At the DFT (PBEsol) level, hexagonal CdSe shows an E_form of -0.6 eV atom⁻¹. In experiments on it, the formation enthalpy is -140 kJ/mol (298 K, thermochemical tables).
According to HSE06@PBE, NaSbN₂ (space group R-3m, #166) has a theoretical VBM–CBM gap of 2.8 eV.
According to DFT (r2SCAN), Pb₂BiVO₆ (space group Cmc2₁, #36) has an E_form of -1.8 eV atom⁻¹.
At the r2SCAN+rVV10 level, HgCl4 (space group I4/m) shows a net magnetization of 0.0 Bohr magnetons per atom.
At the DFT (PBEsol) level, NaMgAs (space group P4/nmm, #129) ((001) in-plane biaxial strain of -2%) shows an out-of-plane strain normal to (001) of 1.171 %.
At the PBE+U level, CoF₃ (space group C2/c, #15) shows a max. atomic moment of 3.00 μB, a J_s of 0.00 T and an energetic preference for ferromagnetism over the lowest-lying alternative ordering of -173 meV per magnetic atom. In experiments on CoF3 (R-3c), the ordered moment is 4.4 μB (for Co, 4.2 K).
According to GLLB-SC, TiSi₂C₃ (space group I-4m2, #119) has a theoretical E_g (direct) of 1.752 eV.
According to HSE06@PBE, the (110) surface of 3C-SiC (space group F-43m) (7.8 Å film, hydrogen-capped) has a conduction band minimum below the vacuum level of 2.7 eV.
At the DFT (PBEsol) level, LiC6 (space group P6/mmm) shows an E_form of 0.0 eV atom⁻¹.
According to r2SCAN+U, KU2O6 (space group Fm-3m) has a density of 6.71 g/cm^3 and a formation energy ΔE_cp relative to the most competing phases of 43 meV atom⁻¹.
According to r2SCAN+U, LiLa₂NiO₆ (space group R-3, #148) has a density of 6.57 g/cm^3, a formation energy ΔE_cp relative to the most competing phases of 61 meV atom⁻¹ and an electronic DOS g(E_F) of 0.47 per eV per atom.
According to HSEsol, Ba2NCl (space group R-3m) has a net magnetization of 0.0 Bohr magnetons per atom.
At the DFT (r2SCAN) level, MgRh₃ (space group I4/mmm, #139) shows a volume of 14 Å^3/atom.
At the DFT (r2SCAN) level, AgNiCrF₆ (space group C2/c, #15) shows a largest on-site spin moment of 2.860 μB.
According to DFT (r2SCAN), MnCuGe (space group F-43m, #216) has a density of 6.74 g/cm^3, an E_coh of 3.75 eV atom⁻¹ and an electronic DOS g(E_F) of 0.22 per eV per atom.
According to r2SCAN+U, Fe₃O₄ (space group Imma, #74) has a density of 5.05 g/cm^3 and a formation energy ΔE_cp relative to the most competing phases of 18 meV atom⁻¹. In the lab, Fe3O4 (magnetite, inverse spinel, Fd-3m) shows a density of 5.18 g/cm³.
At the RPBE level, Ir3Ru/Ru(0001) at −1.2% strain, 85 °C, 10000 Pa (remark: counted from water less hydrogen) shows an energy of adsorbed oxygen of 0.80 eV.
According to r2SCAN+U, Zn7Mn2O9 (space group P31m) has a max. atomic moment of 3.98 μB, a J_s of 0.00 T and an energetic preference for ferromagnetism over the lowest-lying alternative ordering of -92 meV per magnetic atom.
At the DFT (r2SCAN) level, LiBiO₃ (space group R-3, #148) shows an optical permittivity ε_opt of 4.48, a minimum optical vibrational frequency of 91 1/cm, a highest Γ-point phonon frequency including LO–TO splitting of 602 1/cm and a frequency ω for in-phase motion of lithium and its periodic copies of 278 1/cm.
According to DFT (PBEsol), 3R-CuInO₂ has a density of 6.435 g/cm^3, a mean nearest-neighbor separation of 1.912 angstrom, a unit cell dimension a of 3.300 angstrom, a lattice parameter c of 17.27 angstrom and a mean In-site bond distance (CN = 6) of 2.178 angstrom. When it is measured, a = 3.29, c = 17.39 Å (3-layer polytype, powder).
At the r2SCAN, of the electrons alone, at long wavelengths level, Pb₂HgS₂I₂ (space group C2/m, #12) shows a Δn of 0.114 and a n of 2.659.
According to DFT (r2SCAN), YTe2 (space group P4/nmm) has a theoretical VBM–CBM gap of 0.0 eV.
At the DFT (r2SCAN) level, cubic K₂SnBr₆ (space group Fm-3m, #225) shows an E_form of -1.4 eV atom⁻¹. Experiment gives K2SnBr6 (phase not stated) a formation enthalpy of -1218 kJ/mol (298 K).
At the hybrid DFT (HSE06) level, elpasolite Cs₂KAlF₆ shows a theoretical VBM–CBM gap of 9.2 eV.